First-principles data

| Compound | Symmetry | Case | Theory | Remark | Result | observed |
|---|---|---|---|---|---|---|
| Mg2Hg | Pnma | neutral Hg interstitial, 24-atom cell | PBEsol | - | near-Fermi-level density of states (DOS, window half-width ≈ 0.4 eV) 0.331 states/eV per atom | - |
| WCrN2 | P3m1 | - | WC | doubtful | near-Fermi-level density of states (DOS, window half-width ≈ 0.4 eV) 0.583 states/eV per atom | - |
| TaV3 | Fm-3m | - | PBEsol | - | near-Fermi-level density of states (DOS, window half-width ≈ 0.4 eV) 1.550 states/eV per atom; maximum phonon frequency at Γ (simulation cell) 249.6 1/cm; alloy formation energy referenced to the Im-3m phases of vanadium and tantalum 47.34 meV per atom | - |
| SnGeC2 | P21/m | - | r2SCAN+rVV10 | - | near-Fermi-level density of states (DOS, window half-width ≈ 0.4 eV) 0.059 states/eV per atom | - |
| B2 CoAl | Pm-3m | - | revTPSS | - | near-Fermi-level density of states (DOS, window half-width ≈ 0.4 eV) 0.396 states/eV per atom | - |
| ordered Hf0.5Zr0.5N | P4/mmm | - | LDA | - | near-Fermi-level density of states (DOS, window half-width ≈ 0.4 eV) 0.303 states/eV per atom; ΔE_mix vs. Fm-3m ZrN and Fm-3m HfN -0.055 meV per atom | - |
| Fe3CoNi8 | Pmmm | - | PBEsol | - | near-Fermi-level density of states (DOS, window half-width ≈ 0.4 eV) 0.839 states/eV per atom; near-E_F spin polarization -54.01 %; largest on-site spin moment 2.803 μ_B | - |
| Cr2VO4 | Fd-3m | v_O⁰ center, supercell of 28 atoms | PBEsol | - | near-Fermi-level density of states (DOS, window half-width ≈ 0.4 eV) 0.574 states/eV per atom; near-E_F spin polarization 42.97 %; net magnetic moment of the simulation cell (spin only) 34.6 μ_B; largest on-site spin moment 2.990 μ_B | - |
| CoIr3 | Pm-3m | - | r2SCAN | - | near-Fermi-level density of states (DOS, window half-width ≈ 0.4 eV) 1.300 states/eV per atom | - |
| TaMoS3Se | P3m1 | V_Ta⁰ center, supercell of 24 atoms | PBE+D3(BJ) | - | near-Fermi-level density of states (DOS, window half-width ≈ 0.4 eV) 0.203 states/eV per atom | - |
| PtCu3Al6 | P3m1 | neutral Cu vacancy (site 2 of 3), 30-atom cell | LAK | - | near-Fermi-level density of states (DOS, window half-width ≈ 0.4 eV) 0.231 states/eV per atom | - |
| SrZrIn6 | P4/mmm | Al substituting for In (next to 8 In, 2 Sr and 2 Zr), 4.17% Al | r2SCAN | - | near-Fermi-level density of states (DOS, window half-width ≈ 0.4 eV) 0.445 states/eV per atom | - |
| NiAs-type NiBi | - | H_i⁰ center, supercell of 32 atoms | r2SCAN | - | near-Fermi-level density of states (DOS, window half-width ≈ 0.4 eV) 0.589 states/eV per atom | - |
| SbB5N6 | Amm2 | on the lattice of AlB5N6 | PBE+D3(BJ) | - | near-Fermi-level density of states (DOS, window half-width ≈ 0.4 eV) 0.268 states/eV per atom | - |
| SnHgSeTe | Pm | biaxially strained by -1.6% in the (100) plane (tetragonal {100}) | LDA | - | near-Fermi-level density of states (DOS, window half-width ≈ 0.4 eV) 0.380 states/eV per atom | - |
| Zr2TiNiSi4 | Pm | Ga_Si center (10-fold site), with 25% gallium | PBE | - | near-Fermi-level density of states (DOS, window half-width ≈ 0.4 eV) 0.545 states/eV per atom | - |
| Ag3Ir | Pm-3m | - | vdW-DF-cx | - | near-Fermi-level density of states (DOS, window half-width ≈ 0.4 eV) 0.750 states/eV per atom | - |
| rock-salt TiN | Fm-3m | - | r2SCAN | - | near-Fermi-level density of states (DOS, window half-width ≈ 0.4 eV) 0.408 states/eV per atom | - |
| Li | Fm-3m | - | PW91 | - | near-Fermi-level density of states (DOS, window half-width ≈ 0.4 eV) 0.476 states/eV per atom; direction-averaged Drude plasma frequency 6.646 eV; direction-averaged ρλ 9.402 10⁻¹⁶ Ω m² | Li (Im-3m): plasma energy 6.4 eV (by fitting optical data) |
| TaMo3N4 | C2/m | W_Mo center (site 1 of 2), with 16.7% tungsten | optB86b-vdW | - | near-Fermi-level density of states (DOS, window half-width ≈ 0.4 eV) 0.424 states/eV per atom | - |
| RuIr | P-6m2 | - | LDA | - | near-Fermi-level density of states (DOS, window half-width ≈ 0.4 eV) 0.924 states/eV per atom | - |
| fcc Ca | Fm-3m | - | r2SCAN+rVV10 | doubtful: the average over energy may be far from the value at the Fermi level itself, and can even change the other way | near-Fermi-level density of states (DOS, window half-width ≈ 0.4 eV) 1.030 states/eV per atom | - |
| WSnS4 | Pmma | uniaxial ε_[010] = +1%, ε_⊥ = 0 | r2SCAN+rVV10 | doubtful: it relaxed to a cell whose proportions differ from the given one's by over 8% | near-Fermi-level density of states (DOS, window half-width ≈ 0.4 eV) 0.285 states/eV per atom; strain energy E_s 0.955 meV per atom; uniaxial stress σ (positive in tension) 1.496 GPa | - |
| ordered W0.5Mo0.5Si2 | C2/m | V_Si⁰ center (next to 2 Mo, 5 Si and 3 W), supercell of 36 atoms | PBEsol | - | near-Fermi-level density of states (DOS, window half-width ≈ 0.4 eV) 0.299 states/eV per atom | - |